Calculated properties

[DFT-PBEsol] MgAl2Si2 (P-3m1) (remark: without LO-TO splitting): highest zone-center phonon frequency = 375 cm⁻¹
[MACE-MPA-0 (machine-learned potential)] Co2 Cu1 Ni2 (R3m, no. 160) (remark: without LO-TO splitting): highest zone-center phonon frequency = 260 cm⁻¹
[DFT-r2SCAN] Nb1 O8 Rb3 (I-42m, no. 121) (remark: without LO-TO splitting): highest zone-center phonon frequency = 910 cm⁻¹ [observed: highest zone-centre phonon = 838 cm⁻¹ (powder, Raman)]
[DFT-r2SCAN] Au1 C1 Nb2 (R-3m, no. 166) (remark: without LO-TO splitting): highest zone-center phonon frequency = 638 cm⁻¹
[DFT-HSE06] AgAl4 (R-3m) (remark: without LO-TO splitting): highest zone-center phonon frequency = 331 cm⁻¹
[DFT-PBEsol] Ni3AgAu2In6 (R-3), +4.5% biaxial strain in the (0001) plane, other dimensions held (remark: without LO-TO splitting): highest zone-center phonon frequency = 211 cm⁻¹
[DFT-r2SCAN] ordered GeS₀.₂Se₀.₄Te₀.₄ (R3m, no. 160) (remark: without LO-TO splitting): highest zone-center phonon frequency = 242 cm⁻¹
[DFT-HSE06] Cu1 Ir1 Ni1 (I4mm, no. 107), at p = 5 GPa (remark: without LO-TO splitting): highest zone-center phonon frequency = 274 cm⁻¹
[r²SCAN+rVV10] Bi2 S6 Sr5 Te2 (P-3m1, no. 164) (remark: without LO-TO splitting): highest zone-center phonon frequency = 284 cm⁻¹
[DFT-PBEsol] BeZnGe2As4 (I-4) (remark: without LO-TO splitting): highest zone-center phonon frequency = 517 cm⁻¹
[DFT (LDA)] Br6 Cd1 Cs1 Y1 (P312, no. 149) (remark: without LO-TO splitting): highest zone-center phonon frequency = 214 cm⁻¹
[SevenNet-0 (machine-learned potential)] Cs1 Li1 Mn1 Te2 (I-4m2, no. 119), ε_biax = -1.6% in the (001) plane (remark: not the ground state; without LO-TO splitting): highest zone-center phonon frequency = 262 cm⁻¹
[r²SCAN+rVV10] Ba2 Bi2 O2 Te3 (C2/m, no. 12) (remark: without LO-TO splitting): highest zone-center phonon frequency = 509 cm⁻¹
[r²SCAN+U] Sr2CoTiO6 (Fm-3m) (remark: without LO-TO splitting): highest zone-center phonon frequency = 792 cm⁻¹
[WC] delafossite CuInO₂ (R-3m, no. 166), [0001]–[1-100] shear strain: +3.6% (remark: without LO-TO splitting): highest zone-center phonon frequency = 651 cm⁻¹ [observed: unstrained CuInO2 (3-layer polytype, R-3m): highest zone-centre phonon = 678 cm⁻¹ (powder, Raman)]
[DFT-r2SCAN] Pb2 S1 Sn1 Te2 (P3m1, no. 156), at p = 3 GPa (remark: without LO-TO splitting): highest zone-center phonon frequency = 189 cm⁻¹
[PET-OMat-S (machine-learned potential)] chalcopyrite AgAlS₂, under biaxial strain of +2.4% in the (110) plane, other dimensions fixed (remark: without LO-TO splitting): highest zone-center phonon frequency = 393 cm⁻¹
[DFT-PBEsol] Zn4AsPN6 (Cm), +2% biaxial strain in the (010) plane, other dimensions held (remark: without LO-TO splitting): highest zone-center phonon frequency = 899 cm⁻¹
[PET-OMat-S (machine-learned potential)] Hf1 Mo1 O8 V2 (Cmm2, no. 35) (remark: doubtful: it relaxed to a cell whose proportions differ from the given one's by over 8%; without LO-TO splitting): highest zone-center phonon frequency = 752 cm⁻¹
[DFT-r2SCAN] Ba2 Ga1 In1 O5 (Imma, no. 74) (remark: without LO-TO splitting): highest zone-center phonon frequency = 791 cm⁻¹
[DFT-r2SCAN] L12 VPd₃, +2.25% uniaxial deformation along [111], cell otherwise fixed (remark: not the ground state; without LO-TO splitting): highest zone-center phonon frequency = 211 cm⁻¹
[PET-MAD-S 1.6 (machine-learned potential)] Cu1 Ga2 Pt1 Sr1 (P4/nmm, no. 129) (remark: without LO-TO splitting): highest zone-center phonon frequency = 197 cm⁻¹
[PET-OMat-S (machine-learned potential)] Ag2 Hf1 Se3 (C2/m, no. 12) (remark: without LO-TO splitting): highest zone-center phonon frequency = 217 cm⁻¹
[r²SCAN+U] Br2 F4 K2 V1 (Fmmm, no. 69) (remark: without LO-TO splitting): highest zone-center phonon frequency = 603 cm⁻¹
[DFT-PBEsol] BaMg2Pt (R3m) (remark: without LO-TO splitting): highest zone-center phonon frequency = 308 cm⁻¹
[DFT-PBEsol] MgZn4O5 (I4/mmm), -0.75% biaxial strain in the (100) plane (remark: without LO-TO splitting): highest zone-center phonon frequency = 561 cm⁻¹
[DFT-r2SCAN] B2 F2 O7 P2 (P3, no. 143) (remark: without LO-TO splitting): highest zone-center phonon frequency = 1260 cm⁻¹
[DFT-r2SCAN] F1 O7 Ta3 (Cmmm, no. 65) (remark: has imaginary modes; without LO-TO splitting): highest zone-center phonon frequency = 896 cm⁻¹
[DFT-r2SCAN] CoSi (Pnma), -0.5% uniaxial strain along [010] (remark: without LO-TO splitting): highest zone-center phonon frequency = 470 cm⁻¹ [observed: unstrained CoSi (B20 cubic, P213): highest zone-centre phonon = 423.4 cm⁻¹ (single crystal, 40 K, inelastic neutron scattering)]
[DFT-PBEsol] Ga2 N6 Sc1 Y3 (P3m1, no. 156), at the lattice parameters of ScIn₃Ga₂N₆ (remark: without LO-TO splitting): highest zone-center phonon frequency = 747 cm⁻¹
[DFT-PBEsol] ordered Ge₀.₅Si₂.₅C (Amm2, no. 38), at p = 1.5 GPa (remark: without LO-TO splitting): highest zone-center phonon frequency = 659 cm⁻¹
[DFT-HSE06] Ni1 Sn1 (P6₃/mmc, no. 194) (remark: without LO-TO splitting): highest zone-center phonon frequency = 264 cm⁻¹